DFT results

PBEsol run on ordered Si0.5Ge0.125Sn0.375 (Cm, #8), -3% [100] uniaxial strain finished: volume = 25 Å³/atom
HSE06+D3(BJ) run on AuI (gold monoiodide) (Cmcm, #63) finished: volume = 31 Å³/atom [experiment: AuI (P42/ncm): volume 32.48 Å³/atom (diffraction)]
PBEsol run on YGaP2 (P-4m2, #115) finished: volume = 25 Å³/atom
r2SCAN run on Mg3Ni2Si4 (C2/m, #12) finished: volume = 15 Å³/atom
r²SCAN0 run on Lu6Sc5SiO17N (Cm) finished: volume = 12 Å³/atom
r2SCAN run on AuIrS2 (R-3m, #166) finished: volume = 19 Å³/atom
r2SCAN run on MoNi12Cu3 (P4/mmm, #123) finished: volume = 11 Å³/atom
r2SCAN run on Ce3Au6Sn5 (Pmmn) finished: volume = 23 Å³/atom
r²SCAN+rVV10 run on BiAl2Te4 (P4/nnc, #126) finished: volume = 33 Å³/atom
r2SCAN run on MgNi3Zn4 (P4/mmm, #123) finished: volume = 13 Å³/atom
mBEEF run on Ba2CaS3 (P-3m1, #164) finished: volume = 30 Å³/atom
LDA run on ZrAs2O6F2 (P-3m1, #164) (remark: doubtful: it relaxed to a cell whose proportions differ from the given one's by over 8%) finished: volume = 14 Å³/atom
r2SCAN run on AlP0.492As0.508 (F-43m), random alloy finished: volume = 22 Å³/atom
HSE06 run on Ti6IrBi (Pm-3, #200), pressurized to 1.5 GPa finished: volume = 17 Å³/atom
r2SCAN run on MnAu2Ga (Fm-3m, #225), +2.4% [110] uniaxial strain finished: volume = 16 Å³/atom
PBEsol run on WSn2O6 (P42/mnm, #136) finished: volume = 12 Å³/atom